compound, space group, system, measured, functional, remark, result
Na3AuIn3O8, C2/m, -, -, HSE06, -, computed band gap 1.7 eV
Ta8W, I4/mmm, -, -, r2SCAN, -, phonon energy below which half of the resistivity at 77 K lies 13 meV
In4GeSb2Se, I-42m, -, -, r2SCAN, -, density 5.463 g/cm³; mean distance to the nearest neighbour 2.699 Å; lattice constant a 6.372 Å; lattice constant c 12.79 Å; mean distance from the Se site to its 4 nearest neighbours 2.798 Å
Ni4Cu, Immm, -, -, r2SCAN, -, states at the Fermi level per eV per atom of its element (Ni 3d) 1.05; states at the Fermi level per eV per atom of its element (Cu 3d) 0.27
MgAu2Ga, P6_3/mmc, (11-20) facet, -, r2SCAN, -, work function 4.6 eV
Sc3Ag2Al, Cmmm, -, -, r2SCAN, -, volume 20 Å³/atom
ZrSe3/ZrSe2 van der Waals heterostructure, -, -, -, HSE06 with r2SCAN's spin-orbit shift, -, computed lower sheet's gap 1.075 eV; computed upper sheet's gap 1.222 eV
Mg4Sb2O9, P-3c1, -, -, r2SCAN, -, volume 11 Å³/atom
Ac2HfN2S2, I4/mmm, +1.5% uniaxial strain parallel to [001], -, MN15-L, -, electron effective mass 0.40 m_e
ZnAl2GeN4, Pm, lattice parameters set to ZnAl2SnN4 values, -, r2SCAN, -, lowest optical phonon at the zone centre (negative if imaginary) 146.3 cm⁻¹
Chevrel-phase PrMo6S8, -, -, -, r2SCAN, -, elastic constant (C11) 130 GPa; elastic constant (C12) 51.6 GPa; elastic constant (C13) 62.1 GPa; elastic constant (C33) 245 GPa; elastic constant (C44) 52.5 GPa; elastic constant (C14) 11.3 GPa
AuInS2, Pnma, -, -, r2SCAN+rVV10, -, energy above hull 86 meV/atom; cohesive energy 3.58 eV/atom; density 6.44 g/cm³; formation energy with spin-orbit coupling -0.410 eV/atom
monoclinic ZrF4, -, -, -, r2SCAN, -, distance to the next valence band 0.00 eV
Ti3PdAl2C, Fd-3m, -, -, r2SCAN, -, formation energy -0.8 eV/atom
Zr2Co15Ni2, R-3m, -, -, r2SCAN, -, magnetic moment 1.3 μB/atom
V4IrGaC2, P-6m2, -, -, r2SCAN, -, field gradient Vzz (Ga) -13.0 ×10²¹ V/m²; field gradient's asymmetry (Ga) 0.00; quadrupole coupling size (Ga) 53.8 MHz; highest NQR line (Ga) 26.9 MHz; field gradient Vzz (C) 0.09 ×10²¹ V/m²; field gradient's asymmetry (C) 0.00
NiAlSi, F-43m, -, -, r2SCAN, -, bulk modulus 154 GPa
Mn5Pt, P-62m, -, -, vdW-DF-cx, -, density of states within about 0.2 eV of the Fermi level 1.244 states/eV per atom
CuSiO3, Pmma, -, "CuSiO3 (dehydrated dioptase, R-3): band gap = 3.52 eV (powder, 300 K, UV-VIS reflectance)", r2SCAN, not the ground state, computed widest gap near the Fermi level 1.519 eV; computed gap between filled and empty levels 1.331 eV
rocksalt YbS, Fm-3m, -, -, PBE0, -, isotropic shear modulus 45.0 GPa; isotropic Young's modulus 107 GPa; isotropic Poisson's ratio 0.194; elastic constant C11 142 GPa; elastic constant C12 16.9 GPa; elastic constant C13 16.9 GPa
CrRuAs, Pnma, -, -, r2SCAN, -, "electrons per atom (filled shells, As 4p) 3.6; band centre from the Fermi level (filled shells, As 4p) -5.11 eV"
TlSrCl3, Cmcm, -, -, r2SCAN+rVV10, -, magnetic moment 0.0 μB/atom
RbMnInCl4, P2_1/m, -, -, r2SCAN+U+rVV10, -, nearest neighbours (Mn–Cl) 2.33 Å; nearest neighbours (In–Cl) 2.93 Å; nearest neighbours (Rb–Cl) 3.21 Å
ZnGa2SeSTe2, P1, -, -, PBEsol, -, computed band gap 1.3 eV